Calculated properties

[r2SCAN+rVV10] Mn2BaGe2 [#139]: highest magnetic moment on any atom = 3.89 Bohr magnetons, net magnetization = 0.00 T, magnitude of the spin polarization at the Fermi level = 0.0 %, magnetic energy difference ΔE = E_other − EFM (lowest-energy other order) = -112 meV per magnetic atom [expt.: ordered moment 3.6 μB (for Mn, roughly, at 2 K, by neutron diffraction)]
[r2SCAN+U] MnMgF4 [#109]: highest magnetic moment on any atom = 4.22 Bohr magnetons, net magnetization = 0.00 T, magnetic energy difference ΔE = E_other − EFM (lowest-energy other order) = -9 meV per magnetic atom
[PBE] Fe2Ta3Si3 [#193]: highest magnetic moment on any atom = 1.73 Bohr magnetons, net magnetization = 0.00 T, magnitude of the spin polarization at the Fermi level = 0.0 %, magnetic energy difference ΔE = E_other − EFM (lowest-energy other order) = -38 meV per magnetic atom
[r2SCAN] PtMnAs [#59]: highest magnetic moment on any atom = 4.01 Bohr magnetons, net magnetization = 0.94 T, magnitude of the spin polarization at the Fermi level = 27 %, magnetic energy difference ΔE = E_other − EFM (lowest-energy other order) = 30 meV per magnetic atom